First-principles data

Within DFT (PBE), hexagonal PtCoSi (space group P6_3/mmc, hexagonal) is found to have a volume per atom of 12.6 A^3/atom.

Within DFT (PBEsol), cuprostibite (dicopper antimonide) is found to have a volume per atom of 15.8 A^3/atom. As measured, it has a volume of 16.28 Å³/atom (diffraction).

V2IrB2 (space group Immm) was studied in r2SCAN meta-GGA, where its volume per atom equals 10.4 A^3/atom.

Within r2SCAN+rVV10, tsumgallite (gallium oxide hydroxide) is found to have a volume per atom of 8.1 A^3/atom. Measurements on it find a volume of 8.22 Å³/atom (293 K, diffraction).

Within r2SCAN meta-GGA, Zr2NCl2 (space group P-3m1) is found to have a volume per atom of 18.6 A^3/atom.

orthorhombic Cd2OS (space group C222, orthorhombic) was studied in HSE06 hybrid DFT, where its volume per atom equals 20.3 A^3/atom.

Within r2SCAN meta-GGA, orthorhombic Ca3Cd4Si2 (space group Imm2, orthorhombic) is found to have a volume per atom of 23.5 A^3/atom.

ThPaTc2 (space group Fm-3m) was studied in r2SCAN meta-GGA, where its volume per atom equals 21.4 A^3/atom.

Within DFT (PBEsol), Pd (space group Fm-3m) (+1.5% biaxial strain in the (001) plane) is found to have a volume per atom of 14.6 A^3/atom. When unstrained Pd (Fm-3m) is measured, the volume is 14.71 Å³/atom (diffraction).

tetragonal YRh2B2 (space group I4/mmm, tetragonal) was studied in DFT (PBE), where its volume per atom equals 13.8 A^3/atom.

tetragonal Rh2H (space group P-4m2, tetragonal) was studied in r2SCAN meta-GGA, where its volume per atom equals 10.6 A^3/atom.

orthorhombic KTaO2(OH)2 (space group Ama2, orthorhombic) was studied in r2SCAN meta-GGA, where its volume per atom equals 10.8 A^3/atom.

Zr4P3Te (space group P-6m2) was studied in DFT (PBEsol), where its volume per atom equals 19.4 A^3/atom.

tetragonal CsPd5SbS2 (space group P4/mmm, tetragonal) was studied in DFT (PBEsol), where its volume per atom equals 19.4 A^3/atom.

Within r2SCAN meta-GGA, monoclinic Sc3CoSi3 (space group C2/m, monoclinic) is found to have a volume per atom of 16.6 A^3/atom.

Within DFT (PBEsol), AlB2-type zirconium boride (+1% biaxial strain in the (10-10) plane) is found to have a volume per atom of 10.2 A^3/atom. Measurements on unstrained ZrB2 (P6/mmm) find a volume of 10.18 Å³/atom (diffraction).

monoclinic Lu2NbO5(OH) (space group Pc, monoclinic) was studied in r2SCAN meta-GGA, where its volume per atom equals 11.2 A^3/atom.

Within r2SCAN meta-GGA, trigonal potassium fluorogermanate is found to have a volume per atom of 14.0 A^3/atom. Experiment gives it a volume of 14.13 Å³/atom (diffraction).

triclinic KCdGeAs2 (space group P-1, triclinic) was studied in r2SCAN+rVV10, where its volume per atom equals 25.9 A^3/atom. Experiment gives KCdGeAs2 (P-1) a volume of 26.13 Å³/atom (173 K, diffraction).

Within DFT (PBE), orthorhombic HfPt (space group Pmma, orthorhombic) is found to have a volume per atom of 18.5 A^3/atom. As measured, HfPt (Pm-3m) has a volume of 16.85 Å³/atom (diffraction).

monoclinic Na2ZnSnSe4 (space group C2, monoclinic) was studied in r2SCAN+rVV10, where its volume per atom equals 26.3 A^3/atom.

Within r2SCAN+D4, BiSb (space group Cmc21) (no spin) is found to have a volume per atom of 33.9 A^3/atom.

Within r2SCAN+rVV10, Rb2CuRhBr6 (space group C2/m) is found to have a volume per atom of 26.9 A^3/atom.

Within Stillinger-Weber (force field), monoclinic ordered Cd0.75Zn0.25S0.5Se0.5 (space group Cm, monoclinic) is found to have a volume per atom of 24.9 A^3/atom.

TiMoN2 (space group Imm2) (-1.6% biaxial strain in the (001) plane) was studied in PET-MAD-S 1.6 (machine-learned potential), where its volume per atom equals 9.6 A^3/atom.

Within r2SCAN meta-GGA, cubic Nb3Hg (space group Pm-3n, cubic) is found to have a volume per atom of 18.4 A^3/atom.

hcp rhenium was studied in PET-OMAD-S (machine-learned potential), where its volume per atom equals 14.6 A^3/atom. When it is measured, the volume is 14.71 Å³/atom (diffraction).

Within r2SCAN meta-GGA, trigonal Si3AsP2Cl3 (space group P31m, trigonal) is found to have a volume per atom of 24.4 A^3/atom.

Within HSE06 hybrid DFT, cubic Cs2Be2O3 (space group I2_13, cubic) is found to have a volume per atom of 18.6 A^3/atom.

Within r2SCAN+U, tetragonal KMnScF6 (space group P4/nmm, tetragonal) is found to have a volume per atom of 15.6 A^3/atom.

zinc-blende aluminium phosphide (space group F-43m, cubic) (+0.5% biaxial strain in the (001) plane) was studied in PET-OMat-S (machine-learned potential), where its volume per atom equals 21.0 A^3/atom.

trigonal ordered Cd0.5Zn0.5Te (space group P3m1, trigonal) was studied in DFT (PBEsol), where its volume per atom equals 31.0 A^3/atom.